{"formula": "BaZn2", "sg": "Imma", "xc": "r2SCAN meta-GGA", "density [g/cm³]": 5.76, "energy above competing phases [meV/atom]": 20, "cohesive energy [eV/atom]": 1.86, "states at Fermi level [per eV per atom]": 0.54}
{"formula": "orthorhombic TlAgTe", "sg": "Pnma, orthorhombic", "xc": "HSE06 hybrid DFT", "formation energy [eV per atom]": -0.29, "measured": "formation enthalpy -62.8 kJ/mol (298 K, EMF)"}
{"formula": "cubic TiB₄CO₆", "sg": "F4̄3m, cubic", "xc": "r2SCAN meta-GGA", "volume [Å³ per atom]": 8.2}
{"formula": "tetragonal AlBP₂", "sg": "P4̄m2, tetragonal", "case": "-1.5% biaxial strain in the (110) plane", "xc": "DFT-LDA", "lowest optical phonon at the zone centre (negative if imaginary) [cm⁻¹]": 183.5}
{"formula": "hexagonal MoP", "case": "+4.5% biaxial strain in the (10-10) plane", "xc": "r2SCAN meta-GGA", "volume [Å³ per atom]": 15.3, "measured": "unstrained MoP (P-6m2): volume 14.35 Å³/atom (diffraction)"}
{"formula": "elpasolite Cs₂NaBiCl₆", "xc": "HSEsol", "calculated band gap [eV]": 4.61, "measured": "optical gap 3.1 eV (powder, diffuse reflectance)"}
{"formula": "triclinic Ge₂SiCN₄O₂", "sg": "P1, triclinic", "xc": "DFT (PBEsol)", "mean electron effective mass [electron masses]": 0.58}
{"formula": "cubic BaLaCrTiO₆", "sg": "F4̄3m, cubic", "xc": "r²SCAN+U", "density [g/cm³]": 6.41, "energy above competing phases [meV/atom]": 37}
{"formula": "orthorhombic La₃Sn₃As₂", "sg": "Cmcm, orthorhombic", "xc": "r2SCAN meta-GGA", "volume [Å³ per atom]": 29.0}
{"formula": "rhombohedral Ba₅Mn₃O₁₂", "sg": "R3̄m, rhombohedral", "xc": "r²SCAN+U", "density [g/cm³]": 5.63}
{"formula": "Cs3NiO2(O2)2", "sg": "P-1", "xc": "r2SCAN meta-GGA", "largest atomic moment [μB]": 0.68, "magnetisation [T]": 0.16, "lead of parallel spins over the best other order [meV per magnetic atom]": 4}
{"formula": "tetragonal LiCuF₄", "sg": "I4/mcm, tetragonal", "xc": "r2SCAN meta-GGA", "electronic permittivity": 3.01, "lowest optical vibration [cm⁻¹]": 45, "highest vibration at Γ, with the longitudinal shift [cm⁻¹]": 691, "frequency of Li in step with its own copies [cm⁻¹]": 206}
{"formula": "BiSbSe₂Te", "case": "2D slab, two layers, turned 180°, Se over Te", "xc": "PBE+D3(BJ)", "binding energy of the two layers [J/m²]": 0.390}
{"formula": "hexagonal ZrI₂", "sg": "P6₃/mmc, hexagonal", "xc": "HSE06+D3", "electronic permittivity": 11.60, "lowest optical vibration at Γ [cm⁻¹]": 25, "highest vibration at Γ, with the longitudinal shift [cm⁻¹]": 250}
{"formula": "rhombohedral HfSiC₂", "sg": "R3m, rhombohedral", "case": "-1% uniaxial strain along [0001]", "xc": "DFT (PBEsol)", "remark": "doubtful", "hole mass (harmonic mean over directions) [m_e]": 1.282}
{"formula": "rhombohedral NaInS₂", "sg": "R3̄m, rhombohedral", "xc": "PET-OMAD-S (machine-learned potential)", "bulk modulus [GPa]": 48}
{"formula": "trigonal NaCaFeF₆", "sg": "P3, trigonal", "xc": "r2SCAN meta-GGA", "net magnetic moment [μB per atom]": 0.00}
{"formula": "hexagonal BN", "sg": "P6̄m2, hexagonal", "case": "-4.5% biaxial strain in the (0001) plane", "xc": "DFT-LDA", "remark": "doubtful", "hole mass (harmonic mean over directions) [m_e]": 0.835}
{"formula": "orthorhombic BaSrRu₂O₆", "sg": "Imm2, orthorhombic", "case": "+1.5% uniaxial strain along [010]", "xc": "AM05", "calculated band gap [eV]": 0.00}
{"formula": "hexagonal WMnAl₄", "sg": "P6₄22, hexagonal", "xc": "r2SCAN meta-GGA", "largest atomic moment [μB]": 3.17, "magnetisation [T]": 0.39, "size of the spin polarisation at Fermi level [%]": 88, "lead of parallel spins over the best other order [meV per magnetic atom]": 56}
{"formula": "triclinic LiTaW₃B₅", "sg": "P1̄, triclinic", "xc": "DFT (PBE)", "formation energy [eV per atom]": -0.43}
{"formula": "orthorhombic MgGeO₂", "sg": "Pnma, orthorhombic", "xc": "DFT (PBEsol)", "volume [Å³ per atom]": 13.4}
{"formula": "tetragonal WOBr₃", "sg": "P4₂/mnm, tetragonal", "xc": "r2SCAN meta-GGA", "density [g/cm³]": 5.52, "energy above competing phases [meV/atom]": -18, "cohesive energy [eV/atom]": 4.06, "measured": "WOBr3 (phase not stated): density 5.87 g/cm³"}
{"formula": "cubic Ti₃SiRu₄", "sg": "Im3̄m, cubic", "xc": "PET-OMAD-S (machine-learned potential)", "volume [Å³ per atom]": 13.6}
{"formula": "trigonal Bi₂Te", "sg": "P3̄m1, trigonal", "xc": "r²SCAN+D4", "volume [Å³ per atom]": 33.5}
{"formula": "orthorhombic VCr₂ReB₄", "sg": "Imm2, orthorhombic", "xc": "DFT (PBE)", "calculated band gap [eV]": 0.00}
{"formula": "orthorhombic Na₂LiAuTe₂", "sg": "Ibam, orthorhombic", "xc": "r²SCAN+rVV10", "net magnetic moment [μB per atom]": 0.00}
{"formula": "hexagonal La₃RhIr₂Sn₃", "sg": "P6̄2m, hexagonal", "case": "element: Ir", "xc": "r²SCAN, with a core hole", "mean Ir 4f7/2 binding energy with a core hole [eV]": 59.31, "range of the Ir 4f7/2 binding energies over the sites [eV]": 0.00}
{"formula": "CdCuP", "sg": "P63/mmc", "xc": "DFT (PBE)", "calculated band gap [eV]": 0.00}
{"formula": "hexagonal Ca₂TaWN₄", "sg": "P6̄m2, hexagonal", "xc": "r2SCAN meta-GGA", "volume [Å³ per atom]": 11.6}
{"formula": "tetragonal CuAlCl₄", "sg": "P4̄2c, tetragonal", "xc": "r2SCAN meta-GGA", "density [g/cm³]": 2.61, "energy above competing phases [meV/atom]": -22, "cohesive energy [eV/atom]": 3.51}
{"formula": "trigonal TaNbSi", "sg": "P3m1, trigonal", "xc": "r2SCAN meta-GGA", "remark": "without LO-TO splitting", "highest zone-center phonon frequency [cm⁻¹]": 428}